zirconium dodecaboride (Fm-3m, no. 225) | r2SCAN, from the Fermi surface | mean plasma frequency 6.67 eV; vs expt.: plasma energy = 5.5 eV (25 K, fit to reflectivity and ellipsometry)
Cs3Tl5 (C2/c, no. 15) | r2SCAN, from the Fermi surface | mean plasma frequency 1.25 eV
HfTaC2 (P4/nmm, no. 129) | r2SCAN+rVV10, from the Fermi surface | mean plasma frequency 5.56 eV
antiperovskite Sc3InC (Pm-3m, no. 221) | r2SCAN, from the Fermi surface | mean plasma frequency 0.73 eV